r2SCAN+rVV10 run on hexagonal RbBaSb in P6_3/mmc, hexagonal finished: net moment = 0.00 μB per atom
MS2 run on Heusler Co2MnSi in Fm-3m finished: net moment = 1.25 μB per atom [observed: saturation moment per atom 1.268 μB (L2_1 full Heusler, 4 K, neutron diffraction)]
HISS run on trigonal Er2CCl2 in P-3m1, trigonal finished: net moment = 1.20 μB per atom
revPBE+D3 run on L12 uranium trialuminide (remark: in its own antiferromagnetic order) finished: net moment = 0.00 μB per atom
r2SCAN meta-GGA run on V12GaSn3 in Pmmm finished: net moment = 0.00 μB per atom
r2SCAN+U run on monoclinic CaCoSi2O6 in C2/c, monoclinic finished: net moment = 0.00 μB per atom
rVV10+SOC run on tetragonal YbMnSb2 in P4/nmm, tetragonal, spins up-up-down-down (remark: 4f moments left out) finished: net moment = 0.00 μB per atom
HSE06 hybrid DFT run on orthorhombic NbSiO3N in Ima2, orthorhombic finished: net moment = 0.00 μB per atom